DFT results

r2SCAN gives CsMoF<sub>7</sub> in Pa-3 an energy above the hull (EAH) of 0.0 meV per atom, an atomization energy per atom of 4.24 eV per atom and a crystal density of 4.03 g cm⁻³.
HSE06 predicts that Gd2UN4 in Pbam has a computed band gap of 2.4 eV.
r²SCAN+U predicts that CsSn<sub>2</sub>VF<sub>8</sub> in P-1 has a valence band effective density of states N<sub>v</sub> at 300 K of 5.7e+20 per cm³, an energy offset ΔE to the next same-spin valence band of 0.01 eV and an energy distance to the opposite-spin VBM of 0.81 eV.
r²SCAN+rVV10 predicts that Rb<sub>6</sub>AuI<sub>3</sub>Br<sub>2</sub> in C2/m has a one-dimensional r.m.s. amplitude of vibration of rubidium atoms at 298 K of 0.184 Å, a one-dimensional r.m.s. amplitude of vibration of gold atoms at 298 K of 0.199 Å, a one-dimensional r.m.s. amplitude of vibration of iodine atoms at 298 K of 0.185 Å and a one-dimensional r.m.s. amplitude of vibration of bromine atoms at 298 K of 0.181 Å.
HSE06 gives Rb<sub>2</sub>U<sub>3</sub>S<sub>6</sub> in C2/m a computed band gap of 0.3 eV.
r²SCAN+rVV10 predicts that SeS in P2<sub>1</sub>2<sub>1</sub>2<sub>1</sub> has a m<sub>e</sub>*[100] of 0.49 m0, a m<sub>e</sub>*[001] of 2.1 m0 and an electron effective mass along b of 2.1 m0.
r²SCAN+rVV10 gives CsYIn<sub>2</sub>Br<sub>6</sub> in R3 an energy above the hull (EAH) of 72 meV per atom, an atomization energy per atom of 3.46 eV per atom and a crystal density of 4.07 g cm⁻³.
r²SCAN+U predicts that Sr12Zn2Co6O25 in C2/m has a density of states effective mass for electrons of 3.3 m0, an effective density of states in the conduction band at 300 K of 1.5e+20 per cm³, an energy offset of the next same-spin conduction band of 0.52 eV, a hole eff. mass of 1.1 m0, a density of states effective mass of holes of 2.6 m0 and a valence band effective density of states N<sub>v</sub> at 300 K of 1e+20 per cm³.
r2SCAN predicts that Y<sub>5</sub>IrSe<sub>4</sub> in I4/mmm has an imaginary part of the interband dielectric function at 3 eV of 6.7 and an imaginary part of the interband dielectric function at 5 eV of 7.9.
LDA predicts that Pb<sub>2</sub>CdS<sub>2</sub>Se in Cm (remark: doubtful: it includes the strain energy of another functional's geometry) has an E<sub>f</sub> of -0.5 eV per atom.
HSE06 predicts that a (21-34) slab of Y<sub>6</sub>WO<sub>12</sub> in R-3 (2 O termination above Y<sub>6</sub>WO<sub>8</sub>, from the bulk band edges) has a surface ionization potential (IP) of 6.4 eV.
r²SCAN+U gives Cs<sub>2</sub>Cr(NO<sub>3</sub>)<sub>5</sub> in P3<sub>2</sub>21 an atomic volume of 16 Å³/atom. Experiment gives it a volume of 15.23 Å³/atom (diffraction).
r2SCAN gives CaCu<sub>3</sub>O(PO<sub>4</sub>)<sub>3</sub> in P2<sub>1</sub>/m an energy above the hull (EAH) of 91 meV per atom, an atomization energy per atom of 4.87 eV per atom and a crystal density of 3.87 g cm⁻³.
r2SCAN gives SrBiGaO<sub>5</sub> in C2/c a static dielectric constant κ of 16.
HSE06 + SOC predicts that hole-type charge carriers in ZnSc<sub>2</sub>O<sub>4</sub> in Fd-3m has a S (600 K, doping 1e+18 cm⁻³) of 782 μV/K, a S (600 K, doping 1e+19 cm⁻³) of 583 μV/K, a S (600 K, doping 1e+20 cm⁻³) of 385 μV/K and a S (600 K, doping 1e+21 cm⁻³) of 193 μV/K.
r2SCAN gives PdAu<sub>2</sub>Zn<sub>6</sub> in Immm a volume-normalised absorption cross-section of a small spherical particle in water over 400–700 nm of 21 μm²/μm³ and a volume-normalised absorption cross-section of a small spherical particle in water over 700–1350 nm of 1.9 μm²/μm³.
HSE06 gives a (010) slab of Ba<sub>4</sub>SrAu in P2<sub>1</sub>/m (16.7 Å film) a WF of 2.3 eV.
r2SCAN gives LaMn2Ni3 in P6/mmm a maximum local magnetic moment of 3.56 μ_B, a saturation magnetization of 1.05 T, an unsigned degree of spin polarisation at E<sub>F</sub> of 34 % and a ferromagnetic stabilization energy relative to the lowest competing magnetic order of 33 meV per magnetic atom.
r²SCAN with HSE06 band edges gives O vacancy in Na2Ta4O11 in R-3c (site 36f at 0.03 0.28 0.53, in the growth that favours it most) (remark: further charges may be stable) a formation energy in the +2 charge state with the Fermi level at the valence band maximum of -5.92 eV, a formation energy in the +1 charge state with the Fermi level at the valence band maximum of -1.80 eV and a formation energy in the 0 charge state with the Fermi level at the valence band maximum of 2.57 eV.
HSE06 predicts that PtTeS in C2/m has a computed band gap of 0.0 eV.
r2SCAN predicts that ScPd<sub>4</sub>Au<sub>3</sub> in I4/mmm has an imaginary part of the interband dielectric function at 3 eV of 13 and an imaginary part of the interband dielectric function at 5 eV of 5.9.
r²SCAN+D3(BJ) predicts that β-acetonitrile (C<sub>2</sub>H<sub>3</sub>N) in Cmc2<sub>1</sub> (at 2 GPa) has an electron effective mass of 1.02 m0.
r²SCAN+rVV10 gives MnCr3Te8 in R-3m an E<sub>exf</sub> per unit area of 23.2 meV/Å^2, an E<sub>exf</sub> per atom of 97 meV per atom, an exfoliation energy E<sub>exf</sub> referenced to a more stable stacking sequence of 26.6 meV/Å^2, a monolayer density of states at the Fermi level of 0.31 per eV per atom and a work function of the layer of 5.42 eV.
r²SCAN+rVV10 gives C<sub>6</sub>H<sub>12</sub>N<sub>2</sub>S<sub>2</sub> in P2<sub>1</sub>/c a specific heat c<sub>v</sub> at 298 K of 1.02 J/(g K).